Calculated properties

Calculations on hexagonal Fe₆BGe₂ (space group P-62m) with PBEsol+DMFT yield an electronic heat capacity coefficient γ of 252.00 mJ/(mol K²).

Calculations on orthorhombic MgRhIn₄ (space group Pmma) with r2SCAN yield an energy above hull of 25 meV/atom, a cohesive energy of 3.08 eV/atom, a states at Fermi level of 0.30 per eV per atom, an unenhanced Sommerfeld coefficient of 4.26 mJ/(mol K²) and a density of 7.35 g/cm³.

With r2SCAN, we obtain for orthorhombic SrAu₂Ge (space group Cmcm) an energy above hull of 78 meV/atom, a cohesive energy of 3.68 eV/atom, a states at Fermi level of 0.35 per eV per atom, an unenhanced Sommerfeld coefficient of 3.28 mJ/(mol K²), a density of 10.48 g/cm³ and a formation energy with spin-orbit coupling of -0.556 eV/atom.

With r2SCAN, we obtain for monoclinic Ni₂MnGa (space group C2/m) an energy above hull of 0.0 meV/atom, a cohesive energy of 4.23 eV/atom, a states at Fermi level of 0.33 per eV per atom, an unenhanced Sommerfeld coefficient of 3.08 mJ/(mol K²) and a density of 8.40 g/cm³. In the lab, Ni2MnGa (L21, Fm-3m) shows a density of 8.09 g/cm³ (powder, X-ray density from cell 5.835 A, X-ray diffraction).

Calculations on orthorhombic CsGdCdSe₃ (space group Cmcm) with r²SCAN+rVV10 yield a vibrational entropy (50 K) of 50.4 J/(mol K), a vibrational entropy (100 K) of 118.8 J/(mol K), a vibrational entropy (200 K) of 210.0 J/(mol K), a vibrational entropy (298 K) of 267.6 J/(mol K), a vibrational entropy (600 K) of 370.2 J/(mol K) and a vibrational entropy (1000 K) of 446.4 J/(mol K).

With PBEsol+DMFT, we obtain for tetragonal LaCoSi₃ (space group I4mm) an electronic heat capacity coefficient γ of 4.930 mJ/(mol K²).

Calculations on monoclinic VNi₄Zn (space group C2/m) with r2SCAN yield an energy above hull of 91 meV/atom, a cohesive energy of 4.27 eV/atom, a states at Fermi level of 0.80 per eV per atom, an unenhanced Sommerfeld coefficient of 11.28 mJ/(mol K²) and a density of 8.71 g/cm³.

Calculations on cubic PdAu₂In (space group Fm-3m) with PBEsol+DMFT yield an electronic heat capacity coefficient γ of 3.016 mJ/(mol K²).

With PET-OMAD-S (machine-learned potential), we obtain for orthorhombic WNi₂ (space group Immm) a lowest optical phonon at the zone centre (negative if imaginary) of 149.0 cm⁻¹, a mean linear thermal expansion coefficient at 300 K of 7.997 10⁻⁶/K, a mean Grüneisen parameter at 300 K of 1.919, a heat capacity at constant pressure at 300 K of 70.59 J/(mol K) and an entropy at 298.15 K of 88.56 J/(mol K).

With r2SCAN, we obtain for monoclinic BaGaAlO₄ (space group C2) an isochoric heat capacity (50 K) of 31.5 J/(mol K), an isochoric heat capacity (100 K) of 63.0 J/(mol K), an isochoric heat capacity (200 K) of 105.0 J/(mol K), an isochoric heat capacity (298 K) of 130.2 J/(mol K), an isochoric heat capacity (600 K) of 159.6 J/(mol K) and an isochoric heat capacity (1000 K) of 168.7 J/(mol K).

With PBEsol+DMFT, we obtain for cubic Co₃IrAl₄ (space group Im-3m) an electronic heat capacity coefficient γ of 12.200 mJ/(mol K²).

With PBEsol+DMFT, we obtain for hexagonal Ni₃In (space group P6₃/mmc) an electronic heat capacity coefficient γ of 28.092 mJ/(mol K²). In experiments on it, the Sommerfeld coefficient is 51.6 mJ/(mol K²) (with the phonons' share taken from Ni₃Sn, at a low temperature, from the heat capacity, on a sintered polycrystal).

With r2SCAN, we obtain for cubic CeAu₂Cd (space group Fm-3m) an energy above hull of 7 meV/atom, a cohesive energy of 3.63 eV/atom, a states at Fermi level of 0.86 per eV per atom, an unenhanced Sommerfeld coefficient of 8.08 mJ/(mol K²), a density of 11.93 g/cm³ and a formation energy with spin-orbit coupling of -0.656 eV/atom.

With PBEsol+DMFT, we obtain for monoclinic NiNbO₄(001) (space group C2/m) (d_slab = 6.1 Å) an electronic heat capacity coefficient γ of 33.642 mJ/(mol K²).

Calculations on Lu2O3 (space group R-3c) with r2SCAN yield a vibrational entropy (50 K) of 9.5 J/(mol K), a vibrational entropy (100 K) of 32.0 J/(mol K), a vibrational entropy (200 K) of 77.0 J/(mol K), a vibrational entropy (298 K) of 114.5 J/(mol K), a vibrational entropy (600 K) of 192.0 J/(mol K) and a vibrational entropy (1000 K) of 253.5 J/(mol K). When Lu2O3 (Ia-3) is measured, the standard entropy is 110 J/(mol K) (298.15 K, evaluated compilation).

With r²SCAN+rVV10, we obtain for rhombohedral Cs₂Rb₂ZnAs₂ (space group R-3m) a vibrational entropy (50 K) of 97.3 J/(mol K), a vibrational entropy (100 K) of 191.8 J/(mol K), a vibrational entropy (200 K) of 302.4 J/(mol K), a vibrational entropy (298 K) of 370.3 J/(mol K), a vibrational entropy (600 K) of 490.7 J/(mol K) and a vibrational entropy (1000 K) of 579.6 J/(mol K).